DFT results

Q: What does r²SCAN+rVV10 give for Fm-3m InTe(100) on R-3m CuGaO2(01-12)?
A: The shortest nearest-neighbour distance across the interface is 2.98 Å and the interface dipole (ID) is -0.135 eV.

Task: estimate the r²SCAN+rVV10 result for C24H36N2O4S2 (P-1, #2).
Answer: size of the S NMR quadrupolar coupling CQ 5.89 MHz and highest S NQR frequency 2.95 MHz

Task: estimate the DFT-HSE06 result for NaCr(CO3)2 (R-3).
Answer: calculated energy gap 4.8 eV

Q: What does PET-OMat-S (machine-learned potential) give for Ta2VCo2Ni (C2/m, #12)?
A: The B0 is 214 GPa.

Q: What does DFT-r2SCAN give for V2MoSn (P4/mmm, #123)?
A: The main component Vzz of the EFG tensor at V is -3.06 ×10²¹ V/m², the η of the EFG at V is 0.00, the size of the V NMR quadrupolar coupling CQ is 3.85 MHz, the highest V NQR frequency is 0.825 MHz, the main component Vzz of the EFG tensor at Mo is 10.5 ×10²¹ V/m² and the η of the EFG at Mo is 0.00.

Q: What does r²SCAN+rVV10 give for a Pb(111)/MgF2(110) stack (remark: this method failed a lab check: a work of adhesion's change between two substrates)?
A: The work of separation W_sep is 0.33 J m⁻², the effective work of adhesion min(W_sep, 2γ_metal) is 0.33 J m⁻² and the θc is 107 degrees.

Task: estimate the DFT-r2SCAN result for LaMg2PtGe (I4mm).
Answer: Fermi-level density of states 0.35 per eV per atom

Q: What does DFT-r2SCAN give for KLiUS3 (Cmcm, #63)?
A: The volume per atom is 25 A^3/atom.

Task: estimate the a hybrid's calculation of manganese's light (HSE06 ΔSCF on r²SCAN+U's structure, scaled to measurement) result for CaH4P2O8 (monocalcium phosphate) (P-1, #2).
Answer: Mn²⁺ emission energy 2.11 eV

Q: What does optB86b-vdW give for Pb substituting for Si in Y2Pt4Ga3Si (P-4m2) (1 in 4)?
A: The electronic density of states near the Fermi level (within about 0.4 eV) is 0.480 states/eV per atom.

Q: What does HSE06 + spin-orbit coupling give for electrons in Ag2Se (P212121)?
A: The thermoelectric power (TEP) at 300 K with doping of 1e+18 per cubic centimetre is -59 uV/K, the thermoelectric power (TEP) at 300 K with doping of 1e+19 per cubic centimetre is -72 uV/K and the thermoelectric power (TEP) at 300 K with doping of 1e+20 per cubic centimetre is -20 uV/K.

Task: estimate the r²SCAN with HSE06 band edges result for interstitial S in defect chalcopyrite ZnGa2S4 (I-4).
Answer: number of unpaired electrons per defect of charge +2 0.00, number of unpaired electrons per defect of charge +1 1, number of unpaired electrons per defect of charge 0 0.00 and number of unpaired electrons per defect of charge -2 0.00

Q: What does r²SCAN+D3(BJ) give for ScBiSbInO6 (R3, #146) (pressure: 2 GPa)?
A: The static εr is 18.

Q: What does MS-B86bl give for PtNi7 (P-6m2)?
A: The magnetization M is 0.7 μ_B/atom.

Q: What does RPBE give for C (carbon) (Fd-3m, #227)?
A: The B0 is 419 GPa.
In the lab, it shows a bulk modulus of 444 GPa (diamond, 295 K).

Task: estimate the HSE06 + spin-orbit coupling result for ordered Bi2Te0.5S2.5 (C2/m, #12).
Answer: intrinsic Seebeck coefficient at 300 K -266 uV/K, intrinsic Seebeck coefficient at 600 K -181 uV/K and intrinsic Seebeck coefficient at 900 K -153 uV/K

Task: estimate the PET-OMat-S (machine-learned potential) result for LaBiS (P4/nmm, #129) ((001) in-plane biaxial strain of -1.6%).
Answer: volume per atom 27 A^3/atom

Q: What does DFT-PBEsol give for TiSe2 (titanium diselenide) (P42/mnm, #136)?
A: The lowest optical phonon frequency at Γ (imaginary shown as negative) is 28.59 cm^-1.

Task: estimate the RPBE result for the Ni2CuIn6 (103) surface (I4/mmm, #139) (slab: large) (remark: relaxed again to a volume 8% larger than its try's).
Answer: hydrogen adsorption energy calculated with the RPBE functional -0.04 eV, CO adsorption energy using the revised PBE functional of Hammer, Hansen and Nørskov -1.00 eV and RPBE adsorption energy of H relative to that of CO 0.97 eV

Q: What does DFT-r2SCAN give for V4W2Al3 (P-1, #2)?
A: The occupation n_3d per V atom is 4.0, the centroid of the occupied V 3d PDOS (EF = 0) is -1.40 eV, the occupation n_5d per W atom is 5.0, the centroid of the occupied W 5d PDOS (EF = 0) is -2.62 eV, the occupation n_3p per Al atom is 2.4 and the centroid of the occupied Al 3p PDOS (EF = 0) is -3.40 eV.

Q: What does r²SCAN + spin-orbit coupling give for Cu2BeGeS4 (I-42m) (remark: The undoped crystal's own electrons and holes change the coefficient by 10 μV/K or more up to 10¹⁸ per cm³ at 600 K and up to 10¹⁹ at 900 K, and the second set's often at heavier doping and lower temperature too. Those values, of which some even have their sign reversed, hang on the gap, and on giving electrons and holes the same relaxation time. r2SCAN usually makes a gap too narrow. HSE06 gives these bands a gap of 1.53 eV)?
A: The intrinsic conductivity per unit relaxation time (σ/τ) at T = 600 K is 0.010 ×10¹⁸ per Ω m s and the intrinsic conductivity per unit relaxation time (σ/τ) at T = 900 K is 0.17 ×10¹⁸ per Ω m s.

Q: What does DFT-r2SCAN give for Sc2HfCo2 (C2/c, #15)?
A: The elastic tensor component C11 is 171 GPa, the elastic tensor component C12 is 78.4 GPa, the elastic tensor component C13 is 92.9 GPa, the elastic tensor component C22 is 127 GPa, the elastic tensor component C23 is 82.9 GPa and the elastic tensor component C33 is 159 GPa.

Task: estimate the PET-MAD-S 1.6+D3(BJ) (machine-learned potential) result for Cd5HgSe3Te3 (P3m1, #156).
Answer: B0 43 GPa

Task: estimate the DFT-r2SCAN result for Sr2Pt2Sn (C2/c, #15).
Answer: ε1 at 633 nm -0.08 and imaginary relative permittivity (2nk) at 633 nm 16

Q: What does r²SCAN+rVV10 give for KZr2Se6 (Immm)?
A: The ε″ (interband, 0.5 eV) is 0.00, the ε″ (interband, 0.75 eV) is 0.18, the ε″ (interband, 1 eV) is 0.33, the ε″ (interband, 1.25 eV) is 0.83, the ε″ (interband, 1.5 eV) is 2.0 and the ε″ (interband, 2 eV) is 3.8.

Task: estimate the DFT-r2SCAN result for Ca2Cu3Si5 (Ibam, #72).
Answer: mean interband ε″ (800–2500 nm) 25

Task: estimate the DFT-r2SCAN result for orthorhombic MgGeN2 (Pna21).
Answer: bulk modulus divided by modulus of rigidity 1.76, speed of sound (longitudinal) 8.03 km s⁻¹, transverse sound velocity 4.56 km s⁻¹, average sound velocity 5.07 km s⁻¹, Debye characteristic temperature 664 K and minimum lattice thermal conductivity 1.8 W/m·K

Q: What does DFT-r2SCAN give for Y2Ru3Zn (R-3m, #166)?
A: The first-neighbor distance r(Ru–Zn) is 2.65 Å and the first-neighbor distance r(Y–Ru) is 3.11 Å.

Q: What does r²SCAN+D3(BJ)-ATM give for Rb2KTeH (P4/mmm) (+2% uniaxial strain along [100]) (remark: without LO-TO splitting)?
A: The highest-frequency Γ mode without LO–TO splitting is 730 cm^-1.

Task: estimate the DFT-r2SCAN result for YPd6Ge (P4/mmm, #123).
Answer: occupation n_4d per Y atom 2.0, centroid of the occupied Y 4d PDOS (EF = 0) -2.80 eV, occupation n_4d per Pd atom 9.3, centroid of the occupied Pd 4d PDOS (EF = 0) -2.78 eV, occupation n_4s per Ge atom 1.5 and centroid of the occupied Ge 4s PDOS (EF = 0) -8.64 eV

Task: estimate the r²SCAN+rVV10 result for ordered Cs1.5K0.5NpSe3 (C2/m, #12).
Answer: average Bader volume per Cs atom 38.9 Å^3, average Bader volume per K atom 21.3 Å^3, average Bader volume per Np atom 21.1 Å^3 and average Bader volume per Se atom 39.0 Å^3

Q: What does DFT-r2SCAN give for Zr3GeN2 (P63/mmc)?
A: The absorption cross section per particle volume (C_abs/V) for a small sphere immersed in water, 400 to 700 nm is 18 μm²/μm³ and the absorption cross section per particle volume (C_abs/V) for a small sphere immersed in water, 700 to 1350 nm is 3.4 μm²/μm³.